DFT results

At the r2SCAN+rVV10 level, Cd₄TeSe₂S [I4̄2m, tetragonal] shows a ratio of bulk modulus to shear modulus of 3.61, a longitudinal acoustic velocity of 3.63 km/s, a vt of 1.63 km/s, an average sound velocity of 1.84 km/s, a θD of 178 K and a minimum lattice contribution to the thermal conductivity of 0.41 W m-1 K-1.
At the r2SCAN+U level, FeP3O11 [C2/c] shows a ratio of bulk modulus to shear modulus of 0.81, a longitudinal acoustic velocity of 3.98 km/s, a vt of 2.72 km/s, an average sound velocity of 2.96 km/s, a θD of 372 K and a minimum lattice contribution to the thermal conductivity of 0.93 W m-1 K-1.
According to r²SCAN, Ni3Sn-type La₃Al [P6₃/mmc, hexagonal] (remark: metallic, and in good metals electrons carry most of the heat) has a ratio of bulk modulus to shear modulus of 1.92, a longitudinal acoustic velocity of 3.32 km/s, a vt of 1.84 km/s, an average sound velocity of 2.05 km/s, a θD of 195 K and a minimum lattice contribution to the thermal conductivity of 0.40 W m-1 K-1. In the lab, La3Al (Pm-3m) shows a Debye temperature of 160 K (single crystal, calorimetric, T^3 term of the low-temperature heat capacity in 5 T).
According to r²SCAN, SrRuGa₂ intermetallic [R3̄m, rhombohedral] (remark: metallic, and in good metals electrons carry most of the heat) has a ratio of bulk modulus to shear modulus of 2.18, a longitudinal acoustic velocity of 4.40 km/s, a vt of 2.35 km/s, an average sound velocity of 2.62 km/s, a θD of 279 K and a minimum lattice contribution to the thermal conductivity of 0.65 W m-1 K-1.
At the r²SCAN level, potassium ytterbium oxide (KYbO₂) [P6₃/mmc, hexagonal] shows a ratio of bulk modulus to shear modulus of 1.67, a longitudinal acoustic velocity of 5.00 km/s, a vt of 2.89 km/s, an average sound velocity of 3.20 km/s, a θD of 384 K and a minimum lattice contribution to the thermal conductivity of 0.97 W m-1 K-1.
According to r²SCAN, La2Au5Al8Si2 [Cmmm] (remark: metallic, and in good metals electrons carry most of the heat) has a ratio of bulk modulus to shear modulus of 2.17, a longitudinal acoustic velocity of 4.79 km/s, a vt of 2.56 km/s, an average sound velocity of 2.86 km/s, a θD of 316 K and a minimum lattice contribution to the thermal conductivity of 0.76 W m-1 K-1.
According to r2SCAN+rVV10, Sr3SnN [Pm-3m] (remark: metallic, and in good metals electrons carry most of the heat) has a ratio of bulk modulus to shear modulus of 1.58, a longitudinal acoustic velocity of 4.33 km/s, a vt of 2.54 km/s, an average sound velocity of 2.81 km/s, a θD of 275 K and a minimum lattice contribution to the thermal conductivity of 0.56 W m-1 K-1.
According to r2SCAN+rVV10, C9H12INO3 [P21] has a ratio of bulk modulus to shear modulus of 2.60, a longitudinal acoustic velocity of 3.51 km/s, a vt of 1.77 km/s, an average sound velocity of 1.98 km/s, a θD of 274 K and a minimum lattice contribution to the thermal conductivity of 0.84 W m-1 K-1.
According to r²SCAN, palladium tin bismuth phosphide (Pd₇SnBi₂P₂) [I4/mmm, tetragonal] (remark: metallic, and in good metals electrons carry most of the heat) has a ratio of bulk modulus to shear modulus of 3.22, a longitudinal acoustic velocity of 4.13 km/s, a vt of 1.93 km/s, an average sound velocity of 2.18 km/s, a θD of 242 K and a minimum lattice contribution to the thermal conductivity of 0.62 W m-1 K-1.
At the r²SCAN level, TiV2W [Fm-3m] (remark: metallic, and in good metals electrons carry most of the heat) shows a ratio of bulk modulus to shear modulus of 2.53, a longitudinal acoustic velocity of 5.18 km/s, a vt of 2.63 km/s, an average sound velocity of 2.95 km/s, a θD of 356 K and a minimum lattice contribution to the thermal conductivity of 0.96 W m-1 K-1.
According to r²SCAN, Mo12Al3Si [Pmmm] (remark: metallic, and in good metals electrons carry most of the heat) has a ratio of bulk modulus to shear modulus of 1.81, a longitudinal acoustic velocity of 6.94 km/s, a vt of 3.92 km/s, an average sound velocity of 4.36 km/s, a θD of 526 K and a minimum lattice contribution to the thermal conductivity of 1.4 W m-1 K-1.
At the r²SCAN level, CaPtTeO6 [P-31c] shows a ratio of bulk modulus to shear modulus of 2.04, a longitudinal acoustic velocity of 5.41 km/s, a vt of 2.95 km/s, an average sound velocity of 3.29 km/s, a θD of 415 K and a minimum lattice contribution to the thermal conductivity of 1.1 W m-1 K-1.
At the r²SCAN level, rhodium iridium boride (RhIr₅B₄) [C2/m, monoclinic] (remark: metallic, and in good metals electrons carry most of the heat) shows a ratio of bulk modulus to shear modulus of 3.02, a longitudinal acoustic velocity of 5.27 km/s, a vt of 2.53 km/s, an average sound velocity of 2.84 km/s, a θD of 373 K and a minimum lattice contribution to the thermal conductivity of 1.1 W m-1 K-1.
At the r2SCAN+rVV10 level, Y₅Ge₂Sb₂ [Cmce, orthorhombic] (remark: metallic, and in good metals electrons carry most of the heat) shows a ratio of bulk modulus to shear modulus of 1.79, a longitudinal acoustic velocity of 4.52 km/s, a vt of 2.56 km/s, an average sound velocity of 2.84 km/s, a θD of 285 K and a minimum lattice contribution to the thermal conductivity of 0.61 W m-1 K-1.
At the r2SCAN+U level, Zn₂FeSbO₆ [R3, rhombohedral] shows a ratio of bulk modulus to shear modulus of 2.37, a longitudinal acoustic velocity of 7.02 km/s, a vt of 3.64 km/s, an average sound velocity of 4.08 km/s, a θD of 552 K and a minimum lattice contribution to the thermal conductivity of 1.6 W m-1 K-1.
At the r²SCAN level, TiVMo₃ intermetallic [Cmcm, orthorhombic] (remark: metallic, and in good metals electrons carry most of the heat) shows a ratio of bulk modulus to shear modulus of 4.11, a longitudinal acoustic velocity of 5.83 km/s, a vt of 2.50 km/s, an average sound velocity of 2.82 km/s, a θD of 340 K and a minimum lattice contribution to the thermal conductivity of 0.99 W m-1 K-1.
At the r2SCAN+rVV10 level, La5IrSe4 [I4/mmm] (remark: metallic, and in good metals electrons carry most of the heat) shows a ratio of bulk modulus to shear modulus of 2.03, a longitudinal acoustic velocity of 4.11 km/s, a vt of 2.24 km/s, an average sound velocity of 2.50 km/s, a θD of 246 K and a minimum lattice contribution to the thermal conductivity of 0.52 W m-1 K-1.
According to r²SCAN, Zr₂ON₂ [P1, triclinic] has a ratio of bulk modulus to shear modulus of 2.14, a longitudinal acoustic velocity of 7.75 km/s, a vt of 4.16 km/s, an average sound velocity of 4.64 km/s, a θD of 587 K and a minimum lattice contribution to the thermal conductivity of 1.6 W m-1 K-1.
According to r²SCAN, Ni₆Pt intermetallic [C2/m, monoclinic] (remark: metallic, and in good metals electrons carry most of the heat) has a ratio of bulk modulus to shear modulus of 2.19, a longitudinal acoustic velocity of 5.48 km/s, a vt of 2.92 km/s, an average sound velocity of 3.26 km/s, a θD of 432 K and a minimum lattice contribution to the thermal conductivity of 1.2 W m-1 K-1.
At the r2SCAN+rVV10 level, La₆GeP₂Se₃ [C2/m, monoclinic] (remark: metallic, and in good metals electrons carry most of the heat) shows a ratio of bulk modulus to shear modulus of 1.73, a longitudinal acoustic velocity of 4.70 km/s, a vt of 2.68 km/s, an average sound velocity of 2.98 km/s, a θD of 291 K and a minimum lattice contribution to the thermal conductivity of 0.60 W m-1 K-1.
At the r²SCAN level, MnNiRuGa [F-43m] (remark: metallic, and in good metals electrons carry most of the heat) shows a ratio of bulk modulus to shear modulus of 2.12, a longitudinal acoustic velocity of 5.84 km/s, a vt of 3.14 km/s, an average sound velocity of 3.51 km/s, a θD of 447 K and a minimum lattice contribution to the thermal conductivity of 1.2 W m-1 K-1.
At the r2SCAN+U level, Mn₃O₄F₂ [C2/m, monoclinic] shows a ratio of bulk modulus to shear modulus of 2.38, a longitudinal acoustic velocity of 7.81 km/s, a vt of 4.05 km/s, an average sound velocity of 4.54 km/s, a θD of 622 K and a minimum lattice contribution to the thermal conductivity of 1.9 W m-1 K-1.
According to r²SCAN, Sr4Ir2Ga3 [C2/m] (remark: metallic, and in good metals electrons carry most of the heat) has a ratio of bulk modulus to shear modulus of 1.81, a longitudinal acoustic velocity of 3.42 km/s, a vt of 1.93 km/s, an average sound velocity of 2.15 km/s, a θD of 214 K and a minimum lattice contribution to the thermal conductivity of 0.45 W m-1 K-1.
At the r²SCAN level, ScNiCu₄ intermetallic [F4̄3m, cubic] (remark: metallic, and in good metals electrons carry most of the heat) shows a ratio of bulk modulus to shear modulus of 2.77, a longitudinal acoustic velocity of 5.29 km/s, a vt of 2.61 km/s, an average sound velocity of 2.93 km/s, a θD of 372 K and a minimum lattice contribution to the thermal conductivity of 1.1 W m-1 K-1.